DFT results

## Sr3Pd2O6 in C2/c
DFT-r2SCAN results
elastic tensor component C44: 54.6 GPa
elastic tensor component C55: 65.8 GPa
elastic tensor component C66: 51.1 GPa
elastic tensor component C15: 11.1 GPa
elastic tensor component C25: 0.6 GPa
elastic tensor component C35: -1.9 GPa

## AgMg2WO6 in P1
DFT-r2SCAN results
net magnetization: 0.10 μB/atom

## Gd4Se3S4 in C2/m, monoclinic
DFT-HSE06 results
calculated band gap: 2.63 eV

## cubic CeO2(111)/orthorhombic Y3TaO7(110)
r2SCAN+rVV10 with HSE06 band edges results
valence band offset (CeO2 relative to Y3TaO7): 0.0895 eV
conduction band offset (CeO2 relative to Y3TaO7): -1.50 eV

## Ta5GaGe2 in I4/mcm, tetragonal
DFT-r2SCAN results
ρλ along the worst axis: 41.8 ×10⁻¹⁶ Ω m²

## BaAgCuS2 in Cmme, orthorhombic
DFT-r2SCAN results
S quadrupolar coupling constant CQ (absolute value): 6.27 MHz
highest S NQR frequency: 3.25 MHz

## Li2CuHgF6 in P2_1/c, monoclinic
DFT-r2SCAN results
unsigned on-site spin magnetic moment (Cu, w/ SOC): 0.77 μ_B

## A15 Nb3Te(110)/cubic TiNiSn(110) interface
r2SCAN+rVV10 results
minimum atom–atom distance between film and substrate: 2.45 angstrom
interface dipole barrier: -0.71 eV

## ScIn3S6 in R3
DFT-r2SCAN results
dimensionless Fröhlich hole–phonon coupling constant: 1.57
Eb (hole polaron): 60 meV
polaron effective mass mp* (holes): 1.4 mₑ
mean LO phonon frequency ωLO: 38 meV

## Y2MgHfO6 in R3, rhombohedral
DFT-r2SCAN results
average volume per atom: 12.7 Å^3/atom

## HfSnPtTe6 in P3m1, at 4.5 GPa
HSEsol results
calculated band gap: 0.00 eV

## SnC2O4 (stannous oxalate) in C2/c, monoclinic
DFT-HSE06 results
calculated band gap: 3.82 eV

## ErCuW2O8 in P-1, triclinic
DFT-r2SCAN results
average Bader charge of Er: 2.32 e
average Bader charge of Cu: 0.83 e
average Bader charge of W: 3.08 e
average Bader charge of O: -1.16 e

## Si2N2O (disilicon dinitride oxide) in Cmc2_1, orthorhombic, complex of B substituting for Si and a N-on-O antisite
DFT-HSE06 results
(+2/+1) level relative to the valence band maximum: 0.43 eV
(+2/+1) level's depth below the conduction band minimum: 6.18 eV
(+1/0) level relative to the valence band maximum: 0.87 eV
(+1/0) level's depth below the conduction band minimum: 5.73 eV
(0/−1) level relative to the valence band maximum: 1.86 eV
(0/−1) level's depth below the conduction band minimum: 4.75 eV

## SnGe4O9 in C2, monoclinic
AK13 results
calculated band gap: 4.22 eV

## film of Sn on AlP(001)
DFT-r2SCAN results
interfacial energy: 0.68 J m-2

## Ga3AlN3Sb in Cm, monoclinic, -2.4% (001) biaxial strain
PET-OMat-S (machine-learned potential) results
minimum optical phonon frequency ω_min at the Γ point (imaginary modes negative): 101.2 cm^-1

## α-PbO2-type stannic oxide, non-spin-polarized
r2SCAN+U+rVV10 results
calculated band gap: 2.13 eV
expt.: SnO2 (Pbcn): band gap = 3.74 eV (film, optical transmission)

## ZnO-SnO2-Ga2O3 glass (38.3 mol% SnO2 and 9.3 mol% Ga2O3, balance ZnO)
r2SCAN+rVV10 results
remark: a learned potential made the glass; this method failed its lab check; its conductivities tend to be low
Allen–Feldman κ at 100 K: 0.460 W m⁻¹ K⁻¹
Allen–Feldman κ at 150 K: 0.598 W m⁻¹ K⁻¹
Allen–Feldman κ at 200 K: 0.692 W m⁻¹ K⁻¹
Allen–Feldman κ at 250 K: 0.756 W m⁻¹ K⁻¹
Allen–Feldman κ at 400 K: 0.855 W m⁻¹ K⁻¹
Allen–Feldman κ at 500 K: 0.885 W m⁻¹ K⁻¹

## NdSmCl3 in C2/m, monoclinic
r2SCAN+rVV10 results
average electron effective mass: 1.70 mₑ

## CdGeN2 (cadmium germanium nitride) in I-42d, tetragonal
DFT-r2SCAN results
largest electro-optic tensor element rij: 0.30 pm/V
maximum n³r: 4.73 pm/V
maximum n³r/ε with ε along the applied field: 0.42 pm/V

## BiPtF7 in P21/c
r2SCAN shifted to the HSE06 gap results
RI at 589 nm (along b): 1.79
refractive index for 589 nm light polarised at an angle of 17° to the a-axis: 1.82
refractive index n for 589 nm light polarised at 45° to the c axis: 1.83

## BaCoPuSe3 in Cmcm, orthorhombic
r2SCAN+rVV10 results
ωp: 0.28 eV
root mean square (RMS) electron velocity on the Fermi surface: 2.00 ×10⁵ m/s
ħω_p,min: 0.13 eV
maximum Drude plasma frequency: 0.43 eV
ρ × λ (best axis): 670 ×10⁻¹⁶ Ω m²
transport spin polarization Pt: 100 %

## AgZnIn in P4/nmm
DFT-r2SCAN results
ε″ (interband, 3 eV): 8.5
ε″ (interband, 5 eV): 1.5